{"formula": "Zr5Ga2Bi2", "sg": "Cmce", "xc": "r2SCAN", "L* value": 73, "a* coordinate in CIELAB color space": 0.00, "CIE b*": 5, "CIELAB chroma": 5}
{"formula": "BiB4N4", "sg": "R-3m", "xc": "vdW-DF3-opt2", "ΔE_f [eV atom⁻¹]": -1.15}
{"formula": "cubic Hf3N4", "sg": "I-43d", "case": "uniaxially strained by +1.5% along [110]", "xc": "HISS", "atomic volume [Å³/atom]": 10.7, "expt.": "unstrained Hf3N4 (I-43d): volume 10.75 Å³/atom (diffraction)"}
{"formula": "Cu3VSeS3(02-21) surface", "sg": "R3m", "case": "V termination above 2 S, from the bulk band edges", "xc": "HSE06", "CBM depth below vacuum [eV]": 2.56}
{"formula": "La6Ni3Ag", "sg": "P21/m", "xc": "r2SCAN", "⟨V_Bader⟩(La) [Å3]": 29.8, "⟨V_Bader⟩(Ni) [Å3]": 24.8, "⟨V_Bader⟩(Ag) [Å3]": 34.3}
{"formula": "NbRuB", "sg": "P-62m", "xc": "WC", "remark": "doubtful: it includes the strain energy of another functional's geometry", "ΔE_f [eV atom⁻¹]": -0.55}
{"formula": "Mn3Co4As", "sg": "I4/mmm", "xc": "r2SCAN", "imaginary part of the interband dielectric function at 3 eV": 27, "imaginary part of the interband dielectric function at 5 eV": 8.0}
{"formula": "LaCo6Ga6", "sg": "Immm", "xc": "r2SCAN", "theoretical E_gap [eV]": 0.00}
{"formula": "Sr2CaAg2Al7", "sg": "R-3m", "xc": "r2SCAN", "ΔE_f [eV atom⁻¹]": -0.28}
{"formula": "Zr2PdAl3", "sg": "R-3m", "xc": "r2SCAN", "imaginary part of the interband dielectric function at 0.5 eV": 58, "imaginary part of the interband dielectric function at 0.75 eV": 38, "imaginary part of the interband dielectric function at 1 eV": 35, "imaginary part of the interband dielectric function at 1.25 eV": 30, "imaginary part of the interband dielectric function at 1.5 eV": 25, "imaginary part of the interband dielectric function at 2 eV": 18}
{"formula": "red lead (Pb3O4)", "xc": "r2SCAN", "remark": "without LO-TO splitting", "highest optical phonon frequency at Γ [cm^-1]": 561, "expt.": "highest zone-centre phonon 548 cm⁻¹ (minium, powder, 295 K, micro-Raman)"}
{"formula": "La2PSe", "sg": "R-3m", "xc": "r²SCAN+rVV10", "ħω_p [eV]": 4.00, "v_F,rms [×10⁵ m/s]": 6.57, "ρ_0 × λ [×10⁻¹⁶ Ω m²]": 21.1, "lowest Drude plasma frequency [eV]": 3.79, "maximum plasma energy ħω_p [eV]": 4.10, "ρλ product along the best axis [×10⁻¹⁶ Ω m²]": 20.5}
{"formula": "SrZrPt2", "sg": "P4/mmm", "xc": "MS0", "atomic volume [Å³/atom]": 21.7}
{"formula": "AgHg2InTeSe3", "sg": "Cm", "xc": "LAK", "remark": "doubtful: it includes the strain energy of another functional's geometry", "ΔE_f [eV atom⁻¹]": -0.29}
{"formula": "Mg3BeN2O", "sg": "P4/mmm", "xc": "PBEsol", "atomic volume [Å³/atom]": 10.2}
{"formula": "CsSr4(BO3)3", "sg": "Ama2", "xc": "r2SCAN", "theoretical E_gap [eV]": 5.34}
{"formula": "Sc5Co2As", "sg": "Fmmm", "case": "Vac_Co^0 center, 32-atom supercell", "xc": "HSEsol", "electronic DOS in a window of about ±0.4 eV centered on the Fermi energy [states/eV per atom]": 0.635}
{"formula": "non-crystalline O66.67Hf33.33", "case": "Na_i center, avg. over sites", "xc": "HSE06", "remark": "this method failed its lab check; a learned potential made the glass; the carrier often lies away from the defect", "(+1/0) CTL above the VBM [eV]": 4.79, "(+1/0) CTL below the CBM [eV]": 0.83}
{"formula": "Nb2Ru3Sn2", "sg": "R3m", "case": "valence-band holes", "xc": "HSE06+SOC", "thermoelectric power (TEP) at 300 K with doping of 1e+18 per cubic centimetre [μV/K]": 547, "thermoelectric power (TEP) at 300 K with doping of 1e+19 per cubic centimetre [μV/K]": 355, "thermoelectric power (TEP) at 300 K with doping of 1e+20 per cubic centimetre [μV/K]": 192, "thermoelectric power (TEP) at 300 K with doping of 1e+21 per cubic centimetre [μV/K]": 52}
{"formula": "Li2HgTl", "sg": "P4/mmm", "xc": "G0W0@r²SCAN", "Fermi-level band narrowing in r2SCAN-based single-shot GW [%]": 0.00, "occupied band width W_occ (G0W0 starting from r²SCAN) [eV]": 9.34, "G0W0 quasiparticle weight at the Fermi level (r2SCAN starting point)": 0.751}
{"formula": "zinc-blende CuCl", "case": "geometry: r2SCAN", "xc": "r²SCAN with spin-orbit coupling", "theoretical E_gap [eV]": 0.90, "expt.": "band gap 3.4 eV (zincblende)"}
{"formula": "CaMnP4O12", "sg": "C2/c", "xc": "r²SCAN+U", "elastic constant C46 [GPa]": -9.1}
{"formula": "Ba5In5Sn", "sg": "P-6m2", "xc": "r2SCAN", "ħω_p [eV]": 1.95, "v_F,rms [×10⁵ m/s]": 3.87, "ρ_0 × λ [×10⁻¹⁶ Ω m²]": 54.3, "lowest Drude plasma frequency [eV]": 1.66, "maximum plasma energy ħω_p [eV]": 2.08, "ρλ product along the best axis [×10⁻¹⁶ Ω m²]": 49.5}
{"formula": "LaRh4O8", "sg": "R-3m", "xc": "r2SCAN", "EFG V_zz (La) [×10²¹ V/m²]": -12.2, "La quadrupolar asymmetry parameter η_Q": 0.00, "magnitude of C_Q(La) [MHz]": 60.8, "highest ν_NQR(La) [MHz]": 13.0}
{"formula": "Sr2MgIn", "sg": "P4/mmm", "xc": "r2SCAN", "magnitude of C_Q(Mg) [MHz]": 3.49, "highest ν_NQR(Mg) [MHz]": 1.05, "EFG V_zz (In) [×10²¹ V/m²]": 7.78, "In quadrupolar asymmetry parameter η_Q": 0.00, "magnitude of C_Q(In) [MHz]": 145, "highest ν_NQR(In) [MHz]": 24.2}
{"formula": "Mg(OH)F", "sg": "Pnma", "xc": "r2SCAN", "hole effective mass along b [m₀]": 0.86, "m_h* along c [m₀]": 4.7}
{"formula": "Ac2AsO2", "sg": "P-1", "xc": "r2SCAN", "energy above the convex hull [meV atom⁻¹]": 38, "cohesive energy of the solid [eV atom⁻¹]": 5.99, "mass density [g/cm3]": 8.18, "formation energy per atom including spin-orbit coupling [eV atom⁻¹]": -2.872}
{"formula": "non-crystalline Si94N6 (2.399 g/cm3)", "xc": "r²SCAN+rVV10", "remark": "a learned potential made the glass; this method failed its lab check; its conductivities tend to be low", "κ_AF at 300 K [W/m-K]": 0.780, "thermal diffusivity a (T = 300 K) [mm²/s]": 0.449}
{"formula": "Tm2Mn3Si5(100) surface", "sg": "P4/mnc", "case": "Mn termination above Mn and Tm and, on the other side, 3 Si termination above Tm", "xc": "r2SCAN", "surface energy γ̄ (mean of top and bottom surfaces) [J m⁻²]": 1.74, "mean tensile surface stress averaged over in-plane directions [N/m]": 0.4}
{"formula": "V3Cr2Rh", "sg": "P4/mmm", "xc": "r2SCAN", "magnetic moment [μB per atom]": 0.04}
{"formula": "neighborite (NaMgF3)", "xc": "r2SCAN", "DOS effective mass m_d* of the conduction band [m₀]": 0.55, "N_c at 300 K [cm^-3]": 1e+19, "ΔE to next CB [eV]": 2.65, "m_h* [m₀]": 12, "hole DOS mass m_dh [m₀]": 24, "300 K effective density of valence-band states N_V [cm^-3]": 3e+21}
{"formula": "Rb3SbF6", "sg": "R3", "case": "biaxially strained by -1% in the (0001) plane", "xc": "HSE06+BSE", "binding energy of the lowest zero-momentum exciton [eV]": 1.868, "first bright exciton energy E_X [eV]": 3.794, "refractive index n at 589 nm with electron-hole interaction": 1.653}